| crystal | symmetry | system | functional | remark | result | lab value |
|---|---|---|---|---|---|---|
| ZrCuSiAs-type LaZnAsO | - | - | DD-r²SCANH | - | theoretical maximum bandgap in the neighbourhood of the Fermi energy 1.532 eV; theoretical energy separation between the highest filled and lowest empty states 1.532 eV | band gap 1.5 eV (tetragonal ZrCuSiAs-type, quoted from earlier work) |
| cubic Hf$_{3}$N$_{4}$ | - | Ti$_{Hf}$ defect, 1 in 12 | r2SCAN | - | theoretical maximum bandgap in the neighbourhood of the Fermi energy 1.123 eV; theoretical energy separation between the highest filled and lowest empty states 1.123 eV | undoped Hf3N4 (cubic Th3P4 type, I-43d): band gap 1.8 eV (nearly direct; spectroscopy combined with theory, soft X-ray spectroscopy) |
| barium lanthanum oxide (BaLa$_{2}$O$_{4}$) | Fd$\bar{3}$m, No. 227 | Sr$_{Ba}$ defect, 1 in 4 | optB86b-vdW | - | theoretical maximum bandgap in the neighbourhood of the Fermi energy 3.550 eV; theoretical energy separation between the highest filled and lowest empty states 3.550 eV | - |
| h-WO$_{3}$ | P6/mmm, No. 191 | Ti$_{W}$ defect, 16.7% Ti | N12 | - | theoretical maximum bandgap in the neighbourhood of the Fermi energy 0.741 eV; theoretical energy separation between the highest filled and lowest empty states 0.000 eV | WO3 (P6/mmm): band gap 2.81 eV (nanostructure, UV-vis diffuse reflectance) |
| calcium magnesium sulfide (CaMg$_{2}$S$_{3}$) | P$\bar{3}$m1, No. 164 | neutral Cu$_{i}$ defect, 24-atom cell | HSE06 | doubtful | theoretical maximum bandgap in the neighbourhood of the Fermi energy 3.414 eV; cell spin magnetic moment 0.500 Bohr magnetons; maximum site-projected spin moment 0.041 Bohr magnetons | - |
| stibnite Sb2S3 | Pnma | Cr substituting for Sb (3-fold site), 1 in 16 | HSE06 | - | theoretical maximum bandgap in the neighbourhood of the Fermi energy 1.617 eV; theoretical energy separation between the highest filled and lowest empty states 1.617 eV; cell spin magnetic moment 3 Bohr magnetons; maximum site-projected spin moment 3.081 Bohr magnetons | undoped Sb2S3 (orthorhombic, Pnma): band gap 1.7 eV (300 K) |
| Cd4Hg2S5Te | C222 | - | HSE06 | - | theoretical maximum bandgap in the neighbourhood of the Fermi energy 1.279 eV; theoretical energy separation between the highest filled and lowest empty states 1.279 eV | - |
| BiTe2 | C2/m | - | AK13 | - | theoretical maximum bandgap in the neighbourhood of the Fermi energy 0.791 eV; theoretical energy separation between the highest filled and lowest empty states 0.791 eV | - |